DFT results

Crystal, Space group, System, Method, Remark, Result, measured
CaSb6S8I4, P-1, -, r2SCAN+rVV10, -, energy above hull (E_hull) 0.0 meV atom⁻¹; cohesive energy (E_coh) 3.19 eV atom⁻¹; ρ_calc 4.55 g/cm^3; energy of formation including the spin-orbit interaction -0.574 eV atom⁻¹, -
CeAg2TeO6, R-3, -, r2SCAN shifted to the HSE06 gap, -, direct-transition absorption onset at α = 1 × 10⁴ cm⁻¹ 2.92 eV; calculated absorption threshold measured from the band-gap energy 0.26 eV; direct-transition absorption onset at α = 10 × 10⁴ cm⁻¹ 3.06 eV; α_dir(589 nm) 0.00 per μm; ideal solar cell efficiency for a 0.5 μm thick absorber with direct absorption only 5.5 %, -
Ba2BiAlO6, Fm-3m, 600 K, r2SCAN, -, lattice heat conductivity 2.8 W/m·K; lattice contribution to thermal conductivity in the isotopically pure limit 2.8 W/m·K; κ_L at 100 nm grain size 2.5 W/m·K; lattice contribution to the thermal diffusivity 0.96 mm²/s; constant-volume heat capacity 2.93 MJ/(m³ K); anharmonic phonon line width in % of frequency (heat-capacity-weighted average) 7.3, -
TeO2 (tellurium dioxide), C2/c, -, r2SCAN + spin-orbit coupling, -, SOC-induced valence-band spin splitting 0.00 meV; spin-splitting parameter α of the valence band 0.00 eV Å; conduction-band spin splitting 0.00 meV; spin-splitting parameter α of the conduction band 0.00 eV Å, -
grossite calcium dialuminate, -, -, r2SCAN, -, slope of ω(P) for the highest-energy phonon 6.3 cm-1/GPa; −d ln ω_max/d ln V 0.82; γ_min for phonon modes with ω ≥ 50 cm-1 -3.7; incompressibility 123 GPa, "bulk modulus 123 GPa (single crystal, high-pressure synchrotron single-crystal X-ray diffraction)"
SrAu6Sn2, P4/mmm, -, r2SCAN, -, R(450 nm) 65 %; R(550 nm) 66 %; R(633 nm) 57 %; R(650 nm) 56 %, -
Ba3InAlGe2, Imm2, -, r2SCAN, -, absolute value of eQV_zz/h at the aluminum nucleus 1.35 MHz; maximum aluminum nuclear quadrupole resonance (NQR) frequency 0.368 MHz, -
Ga27As26N, P1, Te_As center, a hydrogen-like model (on r2SCAN's band mass), a hydrogen-like estimate, E_C − E_D (HSE06) 0.01 eV; deepest defect level from the nearest band edge (HSE06) 0.01 eV, -
Ca5Pd2Si, I4/mcm, -, r2SCAN, -, volume magnetization μ_0M 0.030 T; spin polarization of the density of states at the Fermi level 19 %, -
Ca2AlRhO5, Cmc21, -, r2SCAN, -, hole effective mass along b 2.8 mₑ; m_h* (∥ a) 3.8 mₑ; c-axis hole effective mass 4.4 mₑ, -
WPtCd, P4/nmm, (001)-plane biaxial strain: +3%, LAK, -, N(E) within ~0.2 eV of E_F 0.546 states/eV per atom, -
Gd2Re3B6, C2/c, "(110) surface, ending in GdB over ReB", r2SCAN, -, tensile surface stress τ averaged over in-plane directions 2.2 N/m, -
CoPdNi2, Cm, "neutral Ni_Co center, supercell of 36 atoms", r2SCAN+rVV10, -, N(E) within ~0.4 eV of E_F 1.080 states/eV per atom; DOS spin polarization near E_F -68.17 %; total spin moment m_s of the cell 32.46 μ_B; largest atomic spin magnetic moment 2.099 μ_B, -
Ag3PbBr2F6, C2/m, -, r2SCAN, -, total DOS at the Fermi energy calculated with SOC 0.39 per eV per atom, -
Ba4InTe5, I4, -, r2SCAN+rVV10, -, absolute value of eQV_zz/h at the indium nucleus 100 MHz; maximum indium nuclear quadrupole resonance (NQR) frequency 16.7 MHz, -
P63/mmc WSe2(0001) on Pnma GeSe(100), -, -, r2SCAN+rVV10, -, interfacial work of separation 0.38 J m⁻²; minimum atom–atom distance between film and substrate 3.43 Å; interfacial dipole -0.05 eV, -
Sc2PtAuGa4, Amm2, -, r2SCAN, -, shortest Ga–Ga bond length 2.54 Å; distance between the nearest platinum and gallium atoms 2.56 Å; distance between the nearest gold and gallium atoms 2.60 Å; distance between the nearest scandium and platinum atoms 2.82 Å; distance between the nearest scandium and gold atoms 2.85 Å, -
Zn(NH3)2Se4, P2_1, -, r2SCAN+rVV10, -, modulus of elasticity in shear 10.6 GPa; Young's modulus E 26.7 GPa; Poisson's ratio ν 0.26; ρ_calc 3.64 g/cm^3; bulk modulus (K) 18.8 GPa; universal anisotropy index A^U 0.25, -
Pb3Mo/a-SiO2 stack, -, -, r2SCAN, a learned potential made the glass, EWF 3.88 eV; work function of the separated electrode 3.92 eV; unrelaxed work of adhesion 0.041 J m⁻², -
Ruddlesden-Popper K3Zn2F7, -, -, r2SCAN, -, strongest infrared line wavenumber 195 cm⁻¹; intensity of the strongest IR band 686 km/mol; total infrared absorption intensity 2283 km/mol; highest polar LO phonon frequency 484 cm⁻¹, -
AgCuAl2Se4, I-42m, -, r2SCAN shifted to the HSE06 gap, -, calculated absorption threshold measured from the band-gap energy 0.05 eV; direct-transition absorption onset at α = 10 × 10⁴ cm⁻¹ 3.28 eV; α_dir(589 nm) 2.2 per μm; ideal solar cell efficiency for a 0.5 μm thick absorber with direct absorption only 24.5 %, -
Nd2Ir7, R-3m, -, r2SCAN, -, unscreened Drude plasma energy 3.05 eV; lowest principal unscreened plasma frequency 2.60 eV; lowest plasmon energy ħω_pl 14.85 eV; plasmonic figure of merit −ε′/ε″ at 633 nm 0.25; opaque-surface solar absorptance α_sol 34 %; light transmittance τ_v of a 10 nm layer 15 %, -
Ta4Nb3Pd, P4/mmm, -, r2SCAN, -, modulus of elasticity in shear 53.6 GPa; Young's modulus E 147 GPa; Poisson's ratio ν 0.38; ρ_calc 13.1 g/cm^3; bulk modulus (K) 197 GPa; universal anisotropy index A^U 0.06, -
CaCo2As2, I4/mmm, "(101) surface, 11.0 Å film", vdW-DF-cx, -, work function Φ 4.7 eV, -